Calculated properties

We ran r²SCAN+U on CaNiSi2O6 clinopyroxene and found that its heat of formation is -2.9 eV/atom.
We ran r2SCAN on tetragonal BaAu2O4 (I41/a) and found that its pressure coefficient of the highest-frequency mode is 3.9 cm-1/GPa, its Grüneisen parameter of the highest-frequency mode is 0.62, its minimum of −∂ln ωi/∂ln V over modes with ωi ≥ 50 cm-1 is 0.1 and its K is 98 GPa.
When tetragonal La4RuCu3 (P4/mmm) is calculated with r2SCAN, the R(450 nm) is 48 %, the R(550 nm) is 52 %, the R(633 nm) is 53 % and the R(650 nm) is 52 %.
When Mg6Ti3O5N4 (P-3m1) is calculated with r2SCAN, the compression modulus is 201 GPa.
We ran r2SCAN on tetragonal Ti2Mn2VNiAl2 (P-4m2) and found that its average volume per atom is 14 Å³/atom.
We ran r²SCAN+rVV10 on amorphous In27.6Zn15.5O56.9 (remark: a learned potential made the glass) and found that its dens. is 6.55 g/cm³.
We ran r2SCAN on Sr3N2 (R-3c) and found that its rigidity modulus is 27.1 GPa, its elastic modulus is 70.3 GPa, its Poisson ratio (ν) is 0.30, its mass per unit volume is 4.29 g/cm³, its B is 57.6 GPa and its AU is 0.19.
When orthorhombic NbIrSi (Pnma) is calculated with r2SCAN, the root-mean-square displacement of Nb along one axis at 0 K is 0.033 angstrom, the root-mean-square displacement of Ir along one axis at 0 K is 0.026 angstrom and the root-mean-square displacement of Si along one axis at 0 K is 0.042 angstrom.
We ran r2SCAN on La4Rh3Cu (Pmm2) and found that its ε″ (interband, 0.5 eV) is 48, its ε″ (interband, 0.75 eV) is 28, its ε″ (interband, 1 eV) is 24, its ε″ (interband, 1.25 eV) is 25, its ε″ (interband, 1.5 eV) is 25 and its ε″ (interband, 2 eV) is 23.
We ran PBEsol on tetragonal MnMo3Ga4 (P4/mmm) (remark: not the ground state) and found that its mean NN distance is 2.667 angstrom, its cell parameter a is 3.245 angstrom, its c is 11.00 angstrom and its average of the 8 shortest interatomic distances from the Mo site is 2.678 angstrom.
We ran r²SCAN+rVV10 on triclinic C12H13N5O2S (P-1) and found that its sulfur electric field gradient (Vzz) is 19.8 ×10²¹ V/m², its ηQ(S) is 0.79, its abs(CQ) for S is 33.2 MHz and its max. NQR freq. (S) is 18.3 MHz.
We ran r²SCAN+rVV10 on amorphous Si–Y–Al–O–N (24 at.% Si, 9.5 at.% Y, 4.6 at.% Al, 47.7 at.% O and 14.2 at.% N) (remark: a learned potential made the glass) and found that its dens. is 3.46 g/cm³.
When monoclinic Ba6AsTe2At3 (C2/m) is calculated with r²SCAN+rVV10, the arsenic electric field gradient (Vzz) is 1.90 ×10²¹ V/m², the ηQ(As) is 0.19, the abs(CQ) for As is 14.3 MHz, the max. NQR freq. (As) is 7.20 MHz, the tellurium electric field gradient (Vzz) is 2.29 ×10²¹ V/m² and the ηQ(Te) is 0.05.
We ran r2SCAN on Sr2Pd2Ge (Fdd2) and found that its elastic tensor component C11 is 77.2 GPa, its elastic tensor component C12 is 50.1 GPa, its elastic tensor component C13 is 37.4 GPa, its elastic tensor component C22 is 94.1 GPa, its elastic tensor component C23 is 40.5 GPa and its elastic tensor component C33 is 86.2 GPa.
When CsTa3O8 (R-3m) is calculated with HSE06, the computed Eg is 4.5 eV.
When Ti substituting for Sc (site 2 of 2) in Sc2CdSnO6 (R3) (1 in 8) is calculated with r2SCAN, the substitutional energy is 2.3 eV.
When Mg2CdBi2 (P21/m) is calculated with r²SCAN+rVV10, the average volume per atom is 28 Å³/atom.
When orthorhombic RhVO4 (rhodium vanadate) (Pnc2) is calculated with r2SCAN, the K/μ is 2.46, the longitudinal speed of sound is 7.48 km s⁻¹, the transverse speed of sound is 3.84 km s⁻¹, the mean sound speed is 4.30 km s⁻¹, the TD is 593 K and the κph,min is 1.8 W/m-K.
When hexagonal SmPdCd (P-62m) is calculated with r2SCAN, the colour parameter L* is 77, the CIELAB red-green coordinate a* is -1, the CIELAB b* (+ yellow, − blue) is 6 and the metric chroma C*ab is 6.
When rhombohedral YBi2FeO6 (R3) is calculated with HSE06, the maximum magnitude of the atomic-sphere moment μ(Fe) is 4.03 μ_B and the maximum magnitude of the atomic-sphere moment μ(O) is 0.12 μ_B.
We ran r²SCAN+rVV10 on orthorhombic SrNiSn3 (Fmm2) and found that its average volume per atom is 24 Å³/atom. In the lab, SrNiSn3 (I4mm) shows a volume of 24.44 Å³/atom (diffraction).
When largely disordered Al3Hf deposited on a-HfSiO4, with 7 O/nm² at the interface is calculated with r²SCAN with HSE06 band edges (remark: a learned potential made the glass; doubtful), the hole Schottky barrier is 5.018 eV.
When orthorhombic Zr3AlN (Cmcm) (at 300 kelvin) is calculated with r2SCAN, the 50% thermal conductivity accumulation frequency is 85 cm^-1 and the 90% thermal conductivity accumulation frequency is 167 cm^-1.
When tetragonal Ni4RhCu4 (I4/mmm) is calculated with r2SCAN, the density of states at the Fermi level is 0.99 per eV per atom.
We ran r2SCAN on TbAl2 (Fd-3m) and found that its ε″ (interband, 3 eV) is 15 and its ε″ (interband, 5 eV) is 6.2.
When mobile electrons in monoclinic ZnPSeS2 (C2/m) is calculated with HSE06 with spin–orbit coupling, the highest power factor normalised by the relaxation time at 300 K is 12 ×10¹⁰ W/(m K² s), the highest power factor normalised by the relaxation time at 600 K is 37 ×10¹⁰ W/(m K² s) and the highest power factor normalised by the relaxation time at 900 K is 64 ×10¹⁰ W/(m K² s).
When Fe5Al4Si (P4/mmm) (+3% biaxial strain in the (110) plane, other dimensions held) is calculated with optB86b-vdW, the magnetic moment is 0.3 μ_B/atom.
We ran r2SCAN on CdSiAsP (I212121) and found that its static relative permittivity is 13.
When monoclinic Au6Sn2Bi (C2/c) is calculated with PBEsol, the compression modulus is 93 GPa.
We ran r2SCAN on monoclinic MgSc3Hf2N6 (C2/m) and found that its elastic tensor component C46 is 1.4 GPa.
We ran r2SCAN on Na6CoSe4 (P63mc) (remark: without LO-TO splitting) and found that its highest optical phonon frequency at Γ is 233 cm^-1.
We ran r²SCAN+rVV10 shifted to the HSE06 gap on monoclinic Rb2Ag2PaTe4 (C2/m) and found that its computed absorption onset energy minus bandgap is 0.69 eV, its direct-transition absorption onset at α = 10 × 10⁴ cm⁻¹ is 2.67 eV, its direct optical absorption coefficient α at λ = 589 nm is 1.7 per μm and its theoretical maximum power conversion efficiency of a 0.5 μm thick solar cell from direct absorption is 17.5 %.